When PdSn2 (Fm-3m) is calculated with DFT-r2SCAN, the formation energy per atom is -0.34 eV atom⁻¹. Measurements on PdSn2 (I41/acd) find a formation enthalpy of -150 kJ/mol (at 300 K, by direct drop calorimetry).
We ran DFT-HSE06 on Ag2IrZn8 (Immm) (remark: doubtful: it includes the strain energy of another functional's geometry) and found that its formation energy per atom is -0.11 eV atom⁻¹.
We ran DFT (LDA) on GaIn3N4 (P-43m) (remark: doubtful: it includes the strain energy of another functional's geometry) and found that its formation energy per atom is -0.27 eV atom⁻¹.
When CaLa2Ni9 (R-3m) is calculated with DFT-r2SCAN, the formation energy per atom is -0.21 eV atom⁻¹.
When Nb2Ta3W (Cmmm) is calculated with DFT-r2SCAN, the formation energy per atom is -0.02 eV atom⁻¹.
We ran DFT-r2SCAN on AlHfSc6 (P4/mmm) and found that its formation energy per atom is -0.04 eV atom⁻¹.
When GaIn3Zr5 (P6_3/mcm) is calculated with DFT-r2SCAN, the formation energy per atom is -0.48 eV atom⁻¹.
We ran r²SCAN+rVV10 on NbTa2Te6 (C2/m) and found that its formation energy per atom is -0.47 eV atom⁻¹.
When KO6SbW (Ima2) is calculated with DFT-r2SCAN, the formation energy per atom is -2.07 eV atom⁻¹.
When CuPtZr4 (Cmmm) is calculated with AM05 (remark: doubtful: it includes the strain energy of another functional's geometry), the formation energy per atom is -0.41 eV atom⁻¹.
When Gd6O12W (R-3) is calculated with DFT-r2SCAN, the formation energy per atom is -3.53 eV atom⁻¹. Experimentally, Gd6O12W (phase not stated) has a formation enthalpy of -6410.3 kJ/mol (298 K).
We ran DFT-r2SCAN on uranyl divanadate (P2_1/c) and found that its formation energy per atom is -2.89 eV atom⁻¹.